[experimental] Cs2TeBr6 (Fm-3m, Z = 4): unit cell volume = 1291 Å³
[experimental] Ba2ZnP2 (Ibam, Z = 4, single crystal, single-crystal X-ray diffraction): unit cell volume = 565.4 Å³